Compound; Symmetry; Theory; Remark; Result; measured
AgMnF₅; C2/c; r2SCAN meta-GGA; -; "maximum local magnetic moment 2.70 Bohr magnetons; spontaneous magnetization 0.35 T; absolute DOS spin polarization at EF 100 %; FM stabilisation energy against the most favourable competing order 21.8 meV per magnetic atom"; -
NiMn12Cl26; P-3; r²SCAN+U+rVV10; the magnetic order is undecided; "maximum local magnetic moment 4.49 Bohr magnetons; spontaneous magnetization 0.78 T; FM stabilisation energy against the most favourable competing order -11 meV per magnetic atom"; -
La2MnCo3; R-3m; DFT (PBE); -; "maximum local magnetic moment 2.70 Bohr magnetons; spontaneous magnetization 0.44 T; absolute DOS spin polarization at EF 34 %; FM stabilisation energy against the most favourable competing order 3 meV per magnetic atom"; -
Mn₃Cd₃As₂Te₃; Imm2; r²SCAN+rVV10; the magnetic order is undecided; "maximum local magnetic moment 4.31 Bohr magnetons; spontaneous magnetization 0.19 T; FM stabilisation energy against the most favourable competing order -317 meV per magnetic atom"; -
MnRhP; P4/nmm; r2SCAN meta-GGA; -; "maximum local magnetic moment 3.55 Bohr magnetons; spontaneous magnetization 0.93 T; absolute DOS spin polarization at EF 27 %; FM stabilisation energy against the most favourable competing order 18.6 meV per magnetic atom"; MnRhP (Fe2P type, P-62m): saturation moment per atom 1 μB
Zn₃FeSe₄; Cm; r2SCAN meta-GGA; -; "maximum local magnetic moment 3.29 Bohr magnetons; spontaneous magnetization 0.00 T; FM stabilisation energy against the most favourable competing order -117 meV per magnetic atom"; -
(NH₄)₂V₂HCl₅; Pm; r²SCAN+rVV10; -; "maximum local magnetic moment 1.85 Bohr magnetons; spontaneous magnetization 0.00 T; FM stabilisation energy against the most favourable competing order -231 meV per magnetic atom"; -
TiF₃; C2/c; r²SCAN+U; -; "maximum local magnetic moment 0.72 Bohr magnetons; spontaneous magnetization 0.21 T; FM stabilisation energy against the most favourable competing order 2 meV per magnetic atom"; -
VCO3; R-3c; r²SCAN+U; -; "maximum local magnetic moment 2.30 Bohr magnetons; spontaneous magnetization 0.71 T; FM stabilisation energy against the most favourable competing order 0.8 meV per magnetic atom"; -
Ca₃ZrN₄; I4/mmm; r²SCAN+rVV10; -; "maximum local magnetic moment 0.51 Bohr magnetons; spontaneous magnetization 0.21 T; absolute DOS spin polarization at EF 97 %; FM stabilisation energy against the most favourable competing order 18 meV per magnetic atom"; -
AuMoO₂F₄; P-1; r2SCAN meta-GGA; -; "maximum local magnetic moment 0.46 Bohr magnetons; spontaneous magnetization 0.00 T; FM stabilisation energy against the most favourable competing order -50 meV per magnetic atom"; -
Al₄CrO₅(OH)₅; P2₁/m; r²SCAN+rVV10; -; "maximum local magnetic moment 2.39 Bohr magnetons; spontaneous magnetization 0.00 T; FM stabilisation energy against the most favourable competing order -2 meV per magnetic atom"; -
cubic Co₃O₄; -; r2SCAN meta-GGA; -; "maximum local magnetic moment 2.34 Bohr magnetons; spontaneous magnetization 0.00 T; FM stabilisation energy against the most favourable competing order -22 meV per magnetic atom"; ordered moment 3.26 μB (spinel, powder, for Co, 4.2 K, neutron diffraction)
YFe2AsF4; C2; r²SCAN+U; -; "maximum local magnetic moment 3.18 Bohr magnetons; spontaneous magnetization 0.00 T; FM stabilisation energy against the most favourable competing order -93.3 meV per magnetic atom"; -
CrTh₂N₃; Immm; r2SCAN meta-GGA; -; "maximum local magnetic moment 2.22 Bohr magnetons; spontaneous magnetization 0.00 T; absolute DOS spin polarization at EF 0.0 %; FM stabilisation energy against the most favourable competing order -269 meV per magnetic atom"; -
FeTiOsO6; P312; r²SCAN+U; -; "maximum local magnetic moment 3.96 Bohr magnetons; spontaneous magnetization 0.25 T; FM stabilisation energy against the most favourable competing order 64 meV per magnetic atom"; -
NiFeVO4; Cm; r²SCAN+U; -; "maximum local magnetic moment 3.71 Bohr magnetons; spontaneous magnetization 0.48 T; FM stabilisation energy against the most favourable competing order -74 meV per magnetic atom"; NiFeVO4 (spinel, Fd-3m): saturation moment per atom 0.1 μB (0 K)
CeZn₆Al₃; P6/mmm; r2SCAN meta-GGA; -; "maximum local magnetic moment 0.93 Bohr magnetons; spontaneous magnetization 0.00 T; absolute DOS spin polarization at EF 0.0 %; FM stabilisation energy against the most favourable competing order -23 meV per magnetic atom"; -
Li₇Cu₂Cl₁₁; P-1; r2SCAN meta-GGA; -; "maximum local magnetic moment 0.58 Bohr magnetons; spontaneous magnetization 0.00 T; FM stabilisation energy against the most favourable competing order -7 meV per magnetic atom"; -
K₄Ni₃O₇; C2; r²SCAN+U; -; "maximum local magnetic moment 0.81 Bohr magnetons; spontaneous magnetization 0.00 T; FM stabilisation energy against the most favourable competing order -7.5 meV per magnetic atom"; -
GdB₂; C2/m; r2SCAN meta-GGA; -; "maximum local magnetic moment 7.00 Bohr magnetons; spontaneous magnetization 0.00 T; absolute DOS spin polarization at EF 0.0 %; FM stabilisation energy against the most favourable competing order -8 meV per magnetic atom"; -
Mn2OCl2; Fddd; r²SCAN+U+rVV10; -; "maximum local magnetic moment 4.07 Bohr magnetons; spontaneous magnetization 0.00 T; FM stabilisation energy against the most favourable competing order -69 meV per magnetic atom"; -
MnTh₂S₅; C2/c; r²SCAN+rVV10; -; "maximum local magnetic moment 4.22 Bohr magnetons; spontaneous magnetization 0.00 T; FM stabilisation energy against the most favourable competing order -69 meV per magnetic atom"; -
Li5Yb2PbBi2; I4mm; r²SCAN+rVV10; the magnetic order is undecided; "maximum local magnetic moment 0.19 Bohr magnetons; spontaneous magnetization 0.00 T; absolute DOS spin polarization at EF 0.0 %; FM stabilisation energy against the most favourable competing order -1 meV per magnetic atom"; -
MnTe; P6₃/mmc; r²SCAN+rVV10; -; "maximum local magnetic moment 4.37 Bohr magnetons; spontaneous magnetization 0.00 T; FM stabilisation energy against the most favourable competing order -111 meV per magnetic atom"; MnTe (NiAs type, P63/mmc): ordered moment 5 μB (for Mn)
InCr₃S₆; R3; r2SCAN meta-GGA; -; "maximum local magnetic moment 2.82 Bohr magnetons; spontaneous magnetization 0.57 T; FM stabilisation energy against the most favourable competing order 20 meV per magnetic atom"; -
rock-salt CrTe; -; r2SCAN meta-GGA; -; "maximum local magnetic moment 3.86 Bohr magnetons; spontaneous magnetization 0.99 T; absolute DOS spin polarization at EF 100 %; FM stabilisation energy against the most favourable competing order 47 meV per magnetic atom"; "CrTe (NiAs type, P63/mmc): ordered moment 2.45 μB (for Cr); CrTe (rock salt, Fm-3m): saturation magnetisation 0.0151 T (along [111], 300 K, approximate, 50 nm film on MgO(111), SQUID magnetometry)"
Mn₂Fe₂N; P4/mmm; r2SCAN meta-GGA; -; "maximum local magnetic moment 3.08 Bohr magnetons; spontaneous magnetization 2.46 T; absolute DOS spin polarization at EF 40 %; FM stabilisation energy against the most favourable competing order 57 meV per magnetic atom"; -
FeSnF5; I4; r2SCAN meta-GGA; -; "maximum local magnetic moment 3.90 Bohr magnetons; spontaneous magnetization 0.00 T; FM stabilisation energy against the most favourable competing order -41 meV per magnetic atom"; -
spinel-type Fe₂AlO₄; -; DFT (PBE); -; "maximum local magnetic moment 3.66 Bohr magnetons; spontaneous magnetization 1.44 T; absolute DOS spin polarization at EF 100 %; FM stabilisation energy against the most favourable competing order 11 meV per magnetic atom"; -
MnWCl₅; C2/m; r²SCAN+U+rVV10; -; "maximum local magnetic moment 4.41 Bohr magnetons; spontaneous magnetization 0.00 T"; -
K2CoO3; Cmcm; r²SCAN+U; -; "maximum local magnetic moment 2.11 Bohr magnetons; spontaneous magnetization 0.00 T; FM stabilisation energy against the most favourable competing order -38 meV per magnetic atom"; -